r²SCAN predicts that α-Si3N4 [P31c, #159] has a r2SCAN band gap at 300 K of 4.75 eV. When Si3N4 (P31c) is measured, the optical gap is 5.6 eV (powder, diffuse reflectance edge).